At the hybrid DFT (HSE06) level, MnN2S2 (P-1) shows an electronic dielectric constant of 7.95, an index of refraction (n) of 2.82, a double refraction of 1.535, an optical reflectivity at photon energies below E$_{g}$ of 0.227 and an electronic contribution to the polarizability of 15.5 Å³ per formula unit.
According to r²SCAN and r²SCAN+rVV10, Ba3Sb2P (P-62m) has an electronic dielectric constant of 8.29, an ionic dielectric constant ε$_{ion}$ of 4.91, an index of refraction (n) of 2.88, a double refraction of 0.799, an optical reflectivity at photon energies below E$_{g}$ of 0.235 and an electronic contribution to the polarizability of 39.8 Å³ per formula unit.
At the hybrid DFT (HSE06) level, Zn$_{2}$Cd$_{2}$Te$_{3}$Se (C2) shows an electronic dielectric constant of 7.00, an index of refraction (n) of 2.65, a double refraction of 0.026, an optical reflectivity at photon energies below E$_{g}$ of 0.204 and an electronic contribution to the polarizability of 37.7 Å³ per formula unit.
As measured, Ca2Si (Pnma) has a refractive index of 3.53 (film, transmission and reflection spectra). At the hybrid DFT (HSE06) level, orthorhombic Ca2Si (Pnma) shows an electronic dielectric constant of 12.2, an index of refraction (n) of 3.49, a double refraction of 0.179, an optical reflectivity at photon energies below E$_{g}$ of 0.307 and an electronic contribution to the polarizability of 15.5 Å³ per formula unit.
At the r²SCAN and r²SCAN+rVV10 level, CH3LaO7S (P43) shows an electronic dielectric constant of 2.80, an ionic dielectric constant ε$_{ion}$ of 5.57, an index of refraction (n) of 1.67, a double refraction of 0.018, an optical reflectivity at photon energies below E$_{g}$ of 0.064 and an electronic contribution to the polarizability of 12.7 Å³ per formula unit.
According to DFT (r2SCAN), Zn$_{2}$SeO$_{3}$F$_{2}$ (Pnma) has an electronic dielectric constant of 3.22, an ionic dielectric constant ε$_{ion}$ of 5.89, an index of refraction (n) of 1.79, a double refraction of 0.123, an optical reflectivity at photon energies below E$_{g}$ of 0.081 and an electronic contribution to the polarizability of 9.76 Å³ per formula unit.
At the DFT (r2SCAN) level, MgAlO(PO4) (P21/c) shows an electronic dielectric constant of 2.44, an ionic dielectric constant ε$_{ion}$ of 2.95, an index of refraction (n) of 1.56, a double refraction of 0.015, an optical reflectivity at photon energies below E$_{g}$ of 0.048 and an electronic contribution to the polarizability of 7.50 Å³ per formula unit.
According to DFT (r2SCAN), K$_{3}$B$_{12}$H$_{12}$I (R$\bar{3}$m) (remark: has imaginary modes) has an electronic dielectric constant of 2.92, an ionic dielectric constant ε$_{ion}$ of 6.43, an index of refraction (n) of 1.71, a double refraction of 0.007, an optical reflectivity at photon energies below E$_{g}$ of 0.069 and an electronic contribution to the polarizability of 31.3 Å³ per formula unit.
At the r²SCAN+rVV10 and HSE06 level, CoPt$_{3}$O$_{8}$ (cobalt platinum oxide) (R$\bar{3}$m) shows an electronic dielectric constant of 7.34, an ionic dielectric constant ε$_{ion}$ of 2.92, an index of refraction (n) of 2.71, a double refraction of 1.298, an optical reflectivity at photon energies below E$_{g}$ of 0.212 and an electronic contribution to the polarizability of 22.1 Å³ per formula unit.
According to DFT (r2SCAN), AgNbWO6 (P-31c) (remark: has imaginary modes) has an electronic dielectric constant of 5.78, an index of refraction (n) of 2.40, a double refraction of 0.365, an optical reflectivity at photon energies below E$_{g}$ of 0.170, an electronic contribution to the polarizability of 17.4 Å³ per formula unit and a highest polar longitudinal optical phonon frequency of 705 cm⁻¹.
Experimentally, Li3PO4 (Pmn21) has a refractive index of 1.557 (at 589 nm, middle principal value, optical mineralogy). At the DFT (r2SCAN) level, β-Li$_{3}$PO$_{4}$ shows an electronic dielectric constant of 2.44, an ionic dielectric constant ε$_{ion}$ of 2.89, an index of refraction (n) of 1.56, a double refraction of 0.013, an optical reflectivity at photon energies below E$_{g}$ of 0.048 and an electronic contribution to the polarizability of 5.94 Å³ per formula unit.
At the hybrid DFT (HSE06) level, Na10Be4Si4O17 (P-43m) shows an electronic dielectric constant of 2.40, an index of refraction (n) of 1.55, a double refraction of 0.000, an optical reflectivity at photon energies below E$_{g}$ of 0.047 and an electronic contribution to the polarizability of 29.1 Å³ per formula unit.
At the hybrid DFT (HSE06) level, alpha-LiBO$_{2}$ shows an electronic dielectric constant of 2.46, an index of refraction (n) of 1.57, a double refraction of 0.129, an optical reflectivity at photon energies below E$_{g}$ of 0.049 and an electronic contribution to the polarizability of 2.88 Å³ per formula unit.
At the DFT (r2SCAN) level, SbO$_{2}$F (Cc) shows an electronic dielectric constant of 3.59, an ionic dielectric constant ε$_{ion}$ of 8.07, an index of refraction (n) of 1.90, a double refraction of 0.123, an optical reflectivity at photon energies below E$_{g}$ of 0.096 and an electronic contribution to the polarizability of 5.55 Å³ per formula unit.
At the DFT (r2SCAN) level, CuCa$_{2}$NSe (P4/mmm) shows an electronic dielectric constant of 7.37, an ionic dielectric constant ε$_{ion}$ of 10.9, an index of refraction (n) of 2.72, a double refraction of 0.181, an optical reflectivity at photon energies below E$_{g}$ of 0.213 and an electronic contribution to the polarizability of 14.8 Å³ per formula unit.
According to r²SCAN+U and HSE06, Na$_{2}$MnF$_{5}$ (sodium manganese fluoride) (P2$_{1}$/c) has an electronic dielectric constant of 2.03, an ionic dielectric constant ε$_{ion}$ of 4.51, an index of refraction (n) of 1.42, a double refraction of 0.034, an optical reflectivity at photon energies below E$_{g}$ of 0.031 and an electronic contribution to the polarizability of 6.26 Å³ per formula unit.